Simulation summary

Ca2MgAs2 (Cmc21) by r2SCAN+SOC -> undoped electrical conductivity over relaxation time at 900 K 0.00042 ×10¹⁸ per Ω m s
CoGe2 (C2/m) by r2SCAN -> bulk elastic modulus 138 GPa
BaSm$_2$CoO$_5$ (Immm) by r2SCAN+U (remark: 4f moments left out) -> maximum local magnetic moment 2.46 μ_B, magnetisation μ$_{0M}$ 0.00 T, energy of the lowest non-ferromagnetic order relative to the ferromagnetic state -54 meV per magnetic atom
Ni$_2$Ga$_2$Al (P-3m1), biaxial ε$_∥$ = -1%, (0001) plane by PBEsol -> lowest optical phonon frequency at Γ (imaginary shown as negative) 154.3 cm⁻¹
Y$_3$Pd$_2$Ag$_2$ (Cmmm) by r2SCAN -> interband ε$_2$ at 3 eV 9.5, interband ε$_2$ at 5 eV 5.9
SnGeO4 (Cmmm), N on O's site, site 4h at 0.21 0 0.5 by HSE06 (remark: further charges may be stable) -> acceptor ionization energy (-1/0) 2.19 eV, (-1/0) acceptor level below the conduction band 0.78 eV
AgAu$_4$Ga$_2$ (C2/m) by r2SCAN -> mean Bader effective charge Q$_B$ of Ag 0.27 e, mean Bader effective charge Q$_B$ of Au -0.38 e, mean Bader effective charge Q$_B$ of Ga 0.63 e
NbSnS$_2$Se$_2$ (C2/m), +4.5% shear, axes [010] and [001] by HSE06+D3(BJ) -> near-Fermi-level density of states (DOS, window half-width ≈ 0.2 eV) 0.320 states/eV per atom, elastic strain energy 6.269 meV atom⁻¹, shear stress τ 2.045 GPa
Pb(OH)I (Pnma), N dopant on an O site (NO) by HSE06 -> (+1/+2) double donor level above the valence band 0.65 eV, (+1/+2) double donor level below the conduction band 3.03 eV, (-1/+1) transition level above the valence band 0.93 eV, (-1/+1) transition level below the conduction band 2.75 eV
Rb3Sm2YTe6 (C2/m) by HSE06 (remark: 4f levels left out) -> computed smallest valence-to-conduction band separation at the same k-point 2.55 eV
K$_3$AuI$_2$ (Immm) by r2SCAN+rVV10 -> volume per atom 41 Å3/atom
T′-La$_2$CuO$_4$ (I4/mmm) by HSE06 -> near-Fermi-level density of states (DOS, window half-width ≈ 0.2 eV) 0.084 states/eV per atom
La$_5$Sn$_3$I (P6$_3$/mcm) by r2SCAN -> 450 nm reflectance 43 %, 550 nm reflectance 46 %, 633 nm reflectance 44 %, 650 nm reflectance 43 %
ZnS (001) with a MoNi$_4$ overlayer by r2SCAN -> interfacial energy per unit area (γ$_{int}$) 1.39 J/m^2
TiSiC2 (P-4m2) by LDA -> computed smallest valence-to-conduction band gap at the same k-point 0.300 eV
AgCrSe2 (P63/mmc) by r2SCAN -> critical temperature for antiferromagnetic order 121 K, magnetic transition temperature from mean-field theory (MFT) 208 K, paramagnetic Curie temperature θ$_p$ 179 K, bandwidth of spin-wave excitations 56 meV, maximum magnon velocity 2.9 km s⁻¹ [experiment: AgCrSe2 (R3m): Curie-Weiss temperature = 75 K (from the magnetic susceptibility, on a single crystal)]
LaYPd$_2$ (Amm2) by PBEsol -> Poisson's ratio ν$_H$ in the Hill approximation 0.359, v$_L$ (polycrystal) 3.843 km s⁻¹, isotropic aggregate V$_S$ 1.801 km s⁻¹, elastic-constant Debye temperature T$_D$ 212.2 K
wurtzite BeO, diffusion of O-site F via O vacancies, +3 charge state by HSE06 (remark: The guest and the vacancy have formal charges of one sign, so they may repel, and be kept together only by the definition) -> 2D migration barrier in the (0 0 1) plane 2.24 eV, highest saddle-point energy for solute jumps 1.40 eV
Sr$_3$CuNb$_2$O$_9$ (C2/m) by r2SCAN -> splitting between the top valence band and the next same-spin band 0.33 eV
MgIn$_2$IrO$_6$ (R3) by r2SCAN -> maximum spin moment within an atomic sphere 0.48 μ_B
Ta$_2$Si (I4/mcm), +0.8% uniaxial deformation along [100] by PET-MAD-S 1.6 (machine-learned potential) -> elastic strain energy 0.783 meV atom⁻¹, axial stress under uniaxial loading (tensile positive) 2.014 GPa
Sr$_4$TiN$_4$ (P-1) by r2SCAN -> single-crystal elastic constant C11 132 GPa, single-crystal elastic constant C12 53.7 GPa, single-crystal elastic constant C13 49.0 GPa, single-crystal elastic constant C22 143 GPa, single-crystal elastic constant C23 59.6 GPa, single-crystal elastic constant C33 116 GPa
hexagonal MoTe$_2$ (0001)/CrCl$_3$ (0001) interface by r2SCAN+rVV10 -> W$_{sep}$ 0.290 J/m^2, shortest film–substrate distance 3.94 Å, interfacial dipole energy -0.232 eV
ordered Ba$_{0.5}$Ca$_{0.5}$SnTeO$_6$ (P2$_1$) by r2SCAN -> LTC in the direction of easiest heat flow at room temperature from the phonon Boltzmann equation at the r2SCAN level 5.68 W/m-K
AgCuGa2Te2Se2 (C2), (12-1) surface by r2SCAN+rVV10 -> specific surface energy 0.5 J/m^2
Ca$_2$Cu$_2$Sn$_3$ (Cmcm) by r2SCAN -> unscreened intraband plasma energy 3.80 eV, minimum principal-axis bare plasma energy ħω_p,min 2.63 eV, energy of the lowest plasmon mode 13.16 eV, solar absorptance of an opaque sample 48 %, fraction of daylight transmitted by a 10-nm-thick film 22 %, width of the photon-energy range with hyperbolic dispersion 0.00 eV
orthorhombic PdGe, at T = 300 K by r2SCAN (remark: metallic, and in good metals electrons carry most of the heat; the lattice part leaves out scattering by electrons, so may be too high) -> electronic thermal conductivity κ$_e$ at room temperature estimated using the Wiedemann-Franz law 48 W/m-K, κ$_{ph}$ ∥ a 3.9 W/m-K, lattice contribution to the b-axis thermal conductivity 3.7 W/m-K, κ$_{lat}$ (c axis) 3.9 W/m-K
zinc-blende AlP (F-43m), +1.2% uniaxial strain along [111] by r2SCAN+D3(BJ)-ATM -> lowest optical phonon frequency at Γ (imaginary shown as negative) 438.0 cm⁻¹, average electronic part of the relative permittivity 7.326, n$_∞$ (orientational average) 2.707, extraordinary minus ordinary refractive index 0.015 [experiment: unstrained AlP (zincblende, F-43m): electronic permittivity = 7.6 (300 K), refractive index = 3 (298 K)]
ordered Sr$_{0.5}$Ca$_{0.5}$ZnSi (P-3m1) by r2SCAN -> Sr 4d contribution to N(E$_F$) in states per eV per Sr atom 0.34, Ca 3d contribution to N(E$_F$) in states per eV per Ca atom 0.19, Zn 3d contribution to N(E$_F$) in states per eV per Zn atom 0.003, Si 3p contribution to N(E$_F$) in states per eV per Si atom 0.096
LiEu$_4$(CN$_2$)$_3$I$_3$ (P6$_3$/mmc) by r2SCAN -> formation energy per atom -1.2 eV per atom
LaBi2F11 (Ibam) by HSE06 -> computed band-gap energy (incl. SOC) 0.00 eV
WIrPt (Imm2) by r2SCAN -> computed energy band gap 0.0 eV